DFT results

At the r2SCAN+rVV10 level, Ba2AcAg5Se6 in C2/m, #12 shows a computed Eg of 1.59 eV.
At the DFT-r2SCAN level, PtTe2 in Fd-3m, #227 (remark: doubtful: the gap is so narrow that the bands may be crossed or inverted) shows a computed Eg of 0.13 eV. Experiment gives PtTe2 (layered 1T, P-3m1) a band gap of 0.5 eV (monolayer, scanning tunneling spectroscopy).
According to r2SCAN with spin–orbit coupling, holes in Au2P3 in C2/m (remark: The undoped crystal's own electrons and holes change the coefficient by 10 μV/K or more up to 10²⁰ per cm³ at 300 K, up to 10²⁰ at 600 K and up to 10²⁰ at 900 K, and the second set's often at heavier doping and lower temperature too. Those values hang on the overlap, and on giving electrons and holes the same relaxation time. r2SCAN can close a real gap. HSE06 gives these bands no gap) has a Seebeck coefficient at 300 K and a carrier concentration of 1e+18 cm⁻³ of 8 μV K⁻¹, a Seebeck coefficient at 300 K and a carrier concentration of 1e+19 cm⁻³ of 11 μV K⁻¹, a Seebeck coefficient at 300 K and a carrier concentration of 1e+20 cm⁻³ of 31 μV K⁻¹ and a Seebeck coefficient at 300 K and a carrier concentration of 1e+21 cm⁻³ of 25 μV K⁻¹.
At the PET-MAD-S 1.6 (machine-learned potential) level, CsLiSnBr4Cl2 in C2, #5 ((001) biaxial strain, ε = -2%) shows a lowest q = 0 optical phonon frequency ν_opt (minus sign if imaginary) of 29.87 cm⁻¹.
According to DFT-r2SCAN, Sr3Au4Ga4 in Immm, #71 has a plasma energy ħω_p of 4.25 eV, an rms Fermi velocity ⟨v_F²⟩^(1/2) of 5.66 ×10⁵ m/s, a product of resistivity and mean free path of 16.8 ×10⁻¹⁶ Ω m², a minimum plasma energy ħω_p of 3.17 eV, a max. plasma freq. of 4.76 eV and a figure of merit ρλ along the optimal transport axis of 13.1 ×10⁻¹⁶ Ω m².
At the r2SCAN+D4+SOC level, chalcopyrite CdSiP2 shows a computed largest energy gap near the Fermi level of 1.575 eV and a computed energy separation between the highest filled and lowest empty states of 1.575 eV. In experiments on CdSiP2 (I-42d), the band gap is 2.2 eV.
At the r2SCAN+U level, Rb2Cu3NiF12 in R-3m, #166 shows a minimum copper–fluorine bond distance d_min of 1.88 Å, a minimum nickel–fluorine bond distance d_min of 1.98 Å and a minimum rubidium–fluorine bond distance d_min of 3.02 Å.
According to DFT-r2SCAN, olivine-type Mg2SnSe4 has a largest principal value of the r2SCAN BTE lattice thermal conductivity tensor at 300 K of 2.39 W/(m·K).
At the PBEsol with spin–orbit coupling level, VWMo6 in P4/mmm, #123 shows a superconducting Tc (mu* = 0.10) of 0.15 K and a superconducting Tc (mu* = 0.16) of 0.00 K.
At the DFT-r2SCAN level, a (102) slab of TlCu4S3 in P4/mmm, #123 (Cu termination above Cu and S) shows a direction-averaged surface stress (tensile positive) of 0.1 N/m.
At the DFT-PBEsol level, Ba2Al3GaTe8 in P-42m, #111 (remark: doubtful) shows an εs of 11.2.
According to r2SCAN with HSE06 band edges, Sb on Sn's site in SnTe3O8 in Ia-3 has a (+/−) transition level above the valence band of 3.39 eV and a (+/−) transition level below the conduction band of 1.27 eV.